Calculated properties

Crystal  Symmetry  System  measured  Method  Remark  Result
YInTe3  R3m  -  -  DFT (r2SCAN)  -  magnetic moment per atom 0.00 Bohr magnetons per atom
Lu3Ru2Cu  No. 123  -  -  DFT (r2SCAN)  -  spectral width of the hyperbolic regime 0.00 eV; average interband ε₂ between 800 and 2500 nm 28
ZnNiAs2O7  No. 14  -  -  r²SCAN+U  -  largest magnetic moment from the spin density integrated over an atomic sphere 1.69 μ_B; altermagnetic stabilisation energy, min E_other − min E_AM -0.5 meV per magnetic atom
Ca8Mg  No. 139  -  -  DFT (r2SCAN)  -  G 9.8 GPa; Young's modulus 25.1 GPa; Poisson's ratio σ 0.28; D_calc 1.58 g/cm³; K 18.8 GPa; universal anisotropy 4.2
KCN  No. 59  -  KCN (NaCl type, Fm-3m): bulk modulus = 14.3 GPa  DFT (r2SCAN)  -  slope of E_g versus pressure -147 meV/GPa; calculated volume deformation potential of the band gap a_V 2.51 eV; calculated hydrostatic deformation potential of the lowest direct gap (dE/d ln V) 1.57 eV; K 17.1 GPa
Ba2SrSn2  No. 127  -  -  DFT (r2SCAN)  -  Ba local moment 0.05 μ_B; Sr local moment 0.07 μ_B
alpha-Na2PtO3  No. 15  -  -  DFT (r2SCAN)  -  elastic modulus c46 -18.3 GPa
Co3PtAl4  No. 47  -  -  r²SCAN-L  -  density of electronic states g(E) within roughly 0.2 eV on either side of the Fermi level 0.443 states/eV per atom
Cmcm NbB(010) on Im-3m W(110)  -  -  -  r²SCAN+rVV10  -  ideal work of separation 5.06 J/m²; minimum atom–atom distance between film and substrate 2.64 Å; Φ(NbB) − Φ(W) -0.963 eV
Pb5SSe2Te2  No. 160  -  -  optB86b-vdW  -  calculated band gap 0.43 eV
Mg3Au4Sn  No. 229  -  -  DFT (r2SCAN)  -  Drude plasma frequency 7.74 eV; square root of the mean-square Fermi velocity 12.2 ×10⁵ m/s; interconnect figure of merit ρλ 10.3 ×10⁻¹⁶ Ω m²
CuGe2P3  No. 9  -  CuGe2P3 (phase not stated): band gap = 0.9 eV (298 K)  HSEsol  -  calculated band gap 0.60 eV
C8H6Cl4CuN4  P21/c  -  -  r²SCAN+rVV10  -  m_e* along b 3.8 m0
BaOs2O6  P-31m  -  -  hybrid DFT (HSE06)  -  calculated band gap 2.16 eV
chalcopyrite AgAlSe2  -  Si-on-Al substitution (Si_Al)  -  r²SCAN with HSE06 band edges  -  zero-phonon line for hole capture in charge state -1 1.96 eV; reorganization energy for hole capture by the q = -1 defect 0.77 eV; free-to-bound emission peak (radiative hole capture, initial q = -1) 1.19 eV; 300 K emission peak width (FWHM) for capture of a VBM hole by the -1 charge state 0.48 eV
CsAmS4  No. 125  -  -  r²SCAN+rVV10  -  absolute value of the spin moment μ_S at the Am site (SOC included) 5.74 μ_B; total spin magnetic moment with spin-orbit coupling 5.84 μB per formula unit
LiIrTl2H6  No. 164  -  -  DFT (r2SCAN)  -  V_zz(H) 1.14 ×10²¹ V/m²; H quadrupolar asymmetry parameter η_Q 0.09; magnitude of C_Q(H) 0.079 MHz; highest ν_NQR(H) 0.061 MHz
Ti2NbRh3  No. 123  -  -  DFT (r2SCAN)  -  average interband ε₂ between 800 and 2500 nm 49
Ag2CdSiTe4  No. 121  -  -  r²SCAN, on the structure from r²SCANh, of the electrons alone, at long wavelengths  -  refractive index from the r2SCAN meta-GGA 3.039; r2SCAN birefringence 0.042
B1 GaN  -  -  GaN (wurtzite, P63mc): band gap = 3.44 eV (300 K)  r²SCAN+SOC  -  calculated band gap 1.16 eV
Hf0.57Al0.26Ba0.17O1.054N0.431 glass  -  -  -  r²SCAN+rVV10  a learned potential made the glass  material density 7.300 g/cm³; Young's modulus 110 GPa; average cation coordination number 5.53; avg. bond length 2.211 Å; formation energy E_f -2.90 eV/atom
ScAg4  No. 87  Ag–Sc exchange defect, charge: 0  -  DFT (r2SCAN)  -  formation energy of a pair of neighbouring anti-site defects 1.34 eV
gamma-Mg2GeO4  -  -  volume = 10.01 Å³/atom (diffraction)  DFT (r2SCAN)  -  average volume per atom 10.0 Å³ per atom
Sc2SiAs  Cmcm  -  -  DFT (r2SCAN)  -  ħω_p (intraband, unscreened) 2.83 eV; lowest of the three principal unscreened plasma energies 2.31 eV; lowest-energy plasmon 16.94 eV; solar energy absorption of an opaque layer 55 %; visible light transmittance of a 10 nm film 28 %; spectral width of the hyperbolic regime 0.00 eV
YNi6Sn6  Immm  -  -  DFT (r2SCAN)  -  Y 4d partial density of states at the Fermi level per eV per Y atom 0.54; Ni 3d partial density of states at the Fermi level per eV per Ni atom 0.49; Sn 5s partial density of states at the Fermi level per eV per Sn atom 0.032; Sn 5p partial density of states at the Fermi level per eV per Sn atom 0.19
FrZnVP6O18  P1  -  -  r²SCAN+U  -  ⟨q_Bader⟩(Fr) 0.95 e; ⟨q_Bader⟩(Zn) 1.50 e; ⟨q_Bader⟩(V) 2.10 e; ⟨q_Bader⟩(P) 3.88 e; ⟨q_Bader⟩(O) -1.55 e
NbMo3  No. 71  -  -  DFT-PBEsol  -  lowest optical-branch frequency at the BZ center (negative for an imaginary mode) 178.8 cm^-1; λ 0.279; electron MFP at room temperature 17.57 nm
BaVN2 (021) surface  No. 64  outermost layer Ba, subsurface N, from the bulk band edges  -  DFT (r2SCAN)  -  CBM depth below vacuum 1.92 eV
ZnH2Se2O8  No. 14  -  -  DFT (r2SCAN)  -  ⟨q_Bader⟩(Zn) 1.49 e; ⟨q_Bader⟩(H) 0.66 e; ⟨q_Bader⟩(Se) 2.99 e; ⟨q_Bader⟩(O) -1.10 e
Sc6AgC3  P21/m  -  -  DFT (r2SCAN)  -  Sc 3d partial density of states at the Fermi level per eV per Sc atom 0.80; Ag 4d partial density of states at the Fermi level per eV per Ag atom 0.049; C 2p partial density of states at the Fermi level per eV per C atom 0.081
K4(H6TeO6)(P4O12)·2H2O  No. 15  -  -  DFT (r2SCAN)  -  r2SCAN gap without SOC 4.71 eV
SiGe4C  No. 8  -  -  DFT (r2SCAN)  -  formation energy per atom 0.30 eV/atom